DFT results

Ni2GeSb (space group P-6m2) | BLYP | calculated band gap: 0.00 eV
KCaI2Br (space group P1) | DFT-HSE06 | calculated band gap: 5.13 eV
CuGa3As2Te2 (space group P-4m2) | DFT-HSE06 | calculated band gap: 0.86 eV
SrCaZn2As3 (space group C2/m) | DFT-HSE06 | calculated band gap: 0.83 eV
Y8AsPS4 (space group Amm2) | DFT-r2SCAN | calculated band gap: 0.00 eV
Y3ZrZn4 (space group P4/mmm) | DFT-r2SCAN | calculated band gap: 0.00 eV
Ca3AsP2 (space group P-62m) | HSE06+D3 | calculated band gap: 0.90 eV
CuCd2AlTe4 (space group I-4) | an optimally tuned hybrid with spin-orbit coupling | calculated band gap: 1.95 eV
ZrScAl (space group P3m1), 2 + 2 superlattice | WC | calculated band gap: 0.00 eV
AgFeO2 (space group C2/c) | DFT-HSE06 | calculated band gap: 2.16 eV; vs experimental value: AgFeO2 (3-layer polytype, R-3m): optical gap = 1.82 eV (powder, diffuse reflectance)
Mg3BN3 (space group P4/mmm), +2.4% uniaxial strain along [001], other dimensions held | DFT-HSE06 | calculated band gap: 1.40 eV
MnAlSi2 (space group P2_1/m) | DFT-r2SCAN | calculated band gap: 0.00 eV